According to DFT-PBE, orthorhombic MnFe2Co (010) (Imm2) (8.1 Å thick film) has a work function of 4.72 eV.
According to DFT (r2SCAN), the (100) surface of MgGa (I41/a) has a work function of 3.71 eV.
In the lab, TaSe2 (P63/mmc) shows a work function of 5.5 eV (film, 4 layers, in-situ ultraviolet photoemission). According to PBE+D3(BJ), a sheet of TaSe2 (C2/m) (2 layers) has a work function of 4.97 eV.
At the DFT (r2SCAN) level, orthorhombic KNiAs (101) (Pnma) shows a work function of 2.20 eV.
According to PBE+D3(BJ), a sheet of ZrVAs2Cl2 (Pm) (2 layers) (remark: doubtful) has a work function of 4.97 eV.
According to DFT-PBE, cubic ordered Mg0.25Cd0.75 (111) (Pm-3m) (7.7 Å thick film) has a work function of 3.93 eV.
According to r2SCAN+rVV10, a (010) film of FeTe2 (about 9 Å thick, with S for the outermost Te) (remark: doubtful) has a work function of 5.12 eV.
Experimentally, WSi2 (I4/mmm) has a work function of 4.62 eV. At the PW91 level, tetragonal tungsten silicide (110) (13.7 Å thick film) shows a work function of 4.36 eV.